First-principles data

| crystal | symmetry | system | method | remark | result | measured |
|---|---|---|---|---|---|---|
| BeLiGe | P4/nmm | - | r2SCAN+rVV10 | - | formation energy -0.12 eV/atom | - |
| RbAsSe2 | P-1 | - | r2SCAN+rVV10 | - | volume 32.6 Å³/atom | RbAsSe2 (C2/c): volume = 32.94 Å³/atom (diffraction) |
| alpha-SnSe | Pnma | free-standing 2D crystal, 2 layers | rev-vdW-DF2 | doubtful | cleavage energy 0.48 J/m2 | - |
| PtCu2Ni | F-43m | - | MACE-MPA-0 (machine-learned potential) | without LO-TO splitting | highest zone-center phonon frequency 201 cm-1 | - |
| Be2MgN2 | P-3m1 | at 4.5 GPa | DFT-PBEsol | - | lowest optical phonon at the zone centre (negative if imaginary) 341.1 cm⁻¹; mean lattice thermal conductivity at 300 K 47.69 W/(m K); lattice thermal conductivity across the c axis at 300 K 55.13 W/(m K); lattice thermal conductivity along the c axis at 300 K 32.83 W/(m K); mean lattice thermal conductivity at 300 K with a single isotope of each element 50.36 W/(m K) | - |
| ThNdGeP | I-4m2 | - | r2SCAN+rVV10 | - | volume 26.6 Å³/atom | - |
| AlB2-type YB2 | P6/mmm | - | DFT-r2SCAN | - | volume 12.1 Å³/atom | volume = 12.12 Å³/atom (diffraction) |
| ScN | P63/mmc | - | DFT (LDA) | - | lowest optical phonon at the zone centre (negative if imaginary) 246.6 cm⁻¹ | - |
| GaF3 | R-3c | gap: HSE06, wavelength: 589, thickness: 500 | an independent-particle absorption spectrum (r2SCAN, shifted to HSE06's gap) | - | calculated height of the onset of absorption above the band gap 0.26 eV; spread of the onset of absorption between polarisations 0.01 eV; absorption coefficient at 589 nm 0.00 per μm; limiting solar efficiency of a film 500 nm thick 0.0 %; refractive index at 589 nm 1.46; birefringence at 589 nm 0.001 | refractive index = 1.457 (at 589 nm) |
| tetragonal MoBaO4 | - | - | DFT (LDA) | doubtful | mean electron effective mass 2.17 m_e | - |
| Mn6Ni5K6O23 | P-1 | - | r2SCAN+U | - | density 4.03 g/cm³ | - |
| Zn3ScP3 | R3m | - | DFT-HSE06 | - | calculated least direct gap 1.32 eV | - |
| PbSe | R-3c | - | DFT-PBE | - | volume 31.9 Å³/atom | PbSe (Fm-3m): volume = 28.67 Å³/atom (298 K, diffraction) |
| AgLiCl2 | Pmn21 | - | DFT-r2SCAN | - | volume 23.2 Å³/atom | - |
| Ge2SeS | Pmn21 | - | r2SCAN+rVV10 | - | density 4.75 g/cm³; energy above competing phases 31 meV/atom; cohesive energy 3.72 eV/atom | - |
| SbBr3 | R-3 | - | r2SCAN+rVV10 | - | lowest optical vibration at Γ 39 cm⁻¹; highest vibration at Γ, with the longitudinal shift 234 cm⁻¹; least principal static permittivity 4.55 | - |
| Pd8Ag2CAs | P4/mmm | - | DFT-r2SCAN | - | volume 15.2 Å³/atom | - |
| Sn3Th4 | I-43d | - | DFT-PBE | - | volume 31.2 Å³/atom | - |
| BAl2P3 | P3m1 | - | r2SCAN+D3(BJ) | - | volume 17.4 Å³/atom | - |
| Ca2TeS | P4/mmm | - | PET-OMAD-S (machine-learned potential) | - | transverse speed of sound in a polycrystal 2.878 km/s; elastic Debye temperature 316.5 K | - |
| AlCuAgTi | P4mm | - | DFT-PBEsol | - | lowest optical phonon at the zone centre (negative if imaginary) 118.8 cm⁻¹; resistivity from phonons at 300 K (in the basal plane) 16.75 μΩ cm; resistivity from phonons at 300 K (along c) 25.57 μΩ cm; electrons' mean free path at 300 K 6.099 nm | - |
| ZnNaSb | P4/nmm | +2% biaxial strain in the (001) plane | DFT-PBEsol | - | volume 24.4 Å³/atom | unstrained ZnNaSb (P4/nmm): volume = 24.61 Å³/atom (diffraction) |
| NbWGe4 | P4/mmm | - | DFT-PBEsol | - | resistivity from phonons at 300 K (in the basal plane) 14.80 μΩ cm; resistivity from phonons at 300 K (along c) 39.51 μΩ cm; electron-phonon coupling constant λ 0.225; electrons' mean free path at 300 K 10.88 nm | - |
| MoTiSiC | P63mc | - | MACE-MPA-0 (machine-learned potential) | - | lowest optical phonon at the zone centre (negative if imaginary) 78.90 cm⁻¹ | - |
| TaTiLuO6 | P3 | - | DFT-HSE06 | - | volume 12.1 Å³/atom | - |
| GaScCs2Br6 | Fm-3m | - | r2SCAN+rVV10 | - | calculated Kane energy of the transition across the least direct gap 0.06 eV | - |
| ZrMgN2 | R-3m | - | DFT-PBE | - | calculated widest gap near the Fermi level 1.094 eV; calculated gap between filled and empty levels 1.094 eV | - |
| UBiTe | P4/nmm | - | DFT-r2SCAN | the magnetic order is undecided | net magnetic moment 0.97 μB/atom | saturation moment per atom = 0.7333 μB (single crystal, along c, 2 K, VSM magnetisation against field) |
| NbTi3N4 | Cmmm | - | MACE-MPA-0 (machine-learned potential) | - | lowest optical phonon at the zone centre (negative if imaginary) 108.4 cm⁻¹ | - |
| WLaBaTlO6 | F-43m | - | DFT-r2SCAN | - | formation energy -2.70 eV/atom | - |
| Cu2Si2S5 | C2 | - | HSEsol | - | calculated band gap 3.02 eV | - |
| W3NbO8 | P1 | - | DFT-r2SCAN | - | density 9.49 g/cm³; cohesive energy 6.67 eV/atom; states at Fermi level 0.247 per eV per atom | - |